Simulation summary

[r²SCAN+U] triclinic V2O3F3 (space group P1, triclinic): V/N = 12.5 A^3/atom
[Tersoff (force field)] wurtzite gallium nitride: V/N = 11.4 A^3/atom; vs expt.: volume 11.52 Å³/atom (diffraction)
[rVV10] trigonal Ge2Bi2S5 (space group P-3m1, trigonal): V/N = 24.3 A^3/atom
[DFT (r2SCAN)] tetragonal Ni5InSi (space group P4/mmm, tetragonal): V/N = 12.4 A^3/atom